| Formula | Symmetry | Case | measured | Theory | Average volume per atom [Å3/atom] |
|---|---|---|---|---|---|
| HfMnSiH | Pnma | no spin | - | r²SCAN | 11 |
| BiRb$_{2}$CsF$_{6}$ | #146 | - | - | PBEsol | 23 |
| ZrHf$_{2}$S$_{6}$ | #8 | - | - | r²SCAN0 | 23 |
| SnHf$_{2}$GeO$_{8}$ | #35 | - | - | PBEsol | 12 |
| NiCoCr$_{6}$Mo$_{2}$Nb$_{2}$ | #10 | - | - | HSEsol | 13 |
| Ag$_{2}$SrSiS$_{4}$ | #23 | - | - | r²SCAN | 22 |
| Nb$_{2}$TiUO$_{10}$ | #70 | - | volume 13.14 Å³/atom (diffraction) | r²SCAN | 14 |
| La2Al2Se3S | Pm | - | - | HISS | 24 |